## double perovskite AlNbO6Sr2
rSCAN results
theoretical minimum direct energy gap: 3.509 eV

## InLiPdTi [F-43m, #216]
WC results
theoretical minimum direct energy gap: 1.037 eV

## AlCdSbTe [R3m, #160], on the lattice of ZnAlSbTe
GW (G0W0@r²SCAN) results
theoretical minimum direct energy gap: 2.559 eV

## As3LiO8 [C2/m, #12], +1.5% biaxial strain in the (001) plane
r2SCAN results
theoretical minimum direct energy gap: 1.769 eV

## AlGaS2Se [Cm, #8], -2.4% uniaxial strain along [010]
GW (G0W0@HSE06) results
theoretical minimum direct energy gap: 3.533 eV

## Pb5Se2I6 [C2/m]
HSE06 results
theoretical minimum direct energy gap: 2.280 eV

## chalcopyrite BeSiN2 [I-42d], -1.5% biaxial strain in the (100) plane
HSE06 results
theoretical minimum direct energy gap: 4.755 eV

## Ba3O9Sc4 [R-3, #148]
HSE06 results
theoretical minimum direct energy gap: 5.300 eV

## open-framework Si (Si24) [Cmcm], +1.12% shear strain between [010] and [100]
r2SCAN results
theoretical minimum direct energy gap: 0.777 eV
expt.: unstrained Si (Cmcm): smallest direct gap 1.51 eV (single crystal, optical absorption)

## O2Sr [Cmcm, #63], on the lattice of CaO2
r²SCAN0 results
theoretical minimum direct energy gap: 6.254 eV

## Hg2InAlI4 [P1], +0.75% biaxial strain in the (001) plane
HSE06 results
theoretical minimum direct energy gap: 2.931 eV

## Au2Br6LaRb [R3, #146], on the lattice of RbLaIn2Br6
EV93 results
theoretical minimum direct energy gap: 2.131 eV